Computed values

1. GaC3NH12 (space group R3m): HSE06 theoretical least direct gap 6.97 eV, theoretical band gap with spin-orbit coupling 6.87 eV
2. CoCuAg2O4 (space group P2/m): r²SCAN+U elastic constant (C46) -0.9 GPa
3. Fr5CuO2Po (space group P4/mmm), +0.5% uniaxial strain along [110]: PBEsol lowest optical phonon at the zone centre (negative if imaginary) 25.52 cm⁻¹
4. cubic Na2S: LAK volume 22.5 Å³ per atom [lab value: volume 23.39 Å³/atom (diffraction)]